crystal	space group	case	expt.	method	result
Mo₃WSe₃Te₅	Pm	-	-	PBE+D3(BJ)	density of states N(E) averaged over approximately EF ± 0.4 eV 0.325 states/eV per atom
sodium triborate	Pnma	-	-	r2SCAN+rVV10	calculated band-gap energy 5.54 eV
lanthanum yttriate	R3c	temperature: 300	-	Boltzmann equation in PET-MAD, on a structure that the potential relaxed and DFT didn't	ratio of coherences' conductivity κC to total lattice thermal conductivity at 300 K (Boltzmann equation, machine-learned force field) 4 %; Γ_4ph/Γ_total of heat-carrying modes (300 K, BTE, ML potential) 4 %; cutoff MFP giving half of the total lattice thermal conductivity at 300 K by the BTE with a machine-learned force field 81.6 nm; lattice contribution to the a-axis thermal conductivity at 300 K (MLFF + BTE) 7.54 W/(m·K); κL along b at 300 K (BTE, MLIP) 7.54 W/(m·K); lattice contribution to the c-axis thermal conductivity at 300 K from Boltzmann transport theory with a machine learning potential (MLP) 6.08 W/(m·K)
Ca3Au2Zn4Ga5	Immm	-	-	r²SCAN	formation energy -0.46 eV atom⁻¹
α-quartz SiO2	P3121	-0.5% biaxial strain in the (0001) plane	unstrained SiO2 (P3221): volume = 12.55 Å³/atom (diffraction)	GGA-PBE	cell volume per atom 13.2 A^3/atom
thallium(I) formate	Pnna	-	-	r²SCAN	self-trapped hole (STH) level above Ev 1.88 eV; hole self-trapping energy 0.57 eV
Hf-W-Re compound Hf₂WRe₃	P6₃/mmc	-	-	GGA-PBE	magnetic moment 0.00 μB/atom
B2 neptunium monoarsenide	-	-	-	r²SCAN	density 11.27 g/cm3; energy above the convex hull of competing phases 357 meV atom⁻¹; cohesive energy per atom 4.64 eV atom⁻¹; density of states at the Fermi level 0.89 per eV per atom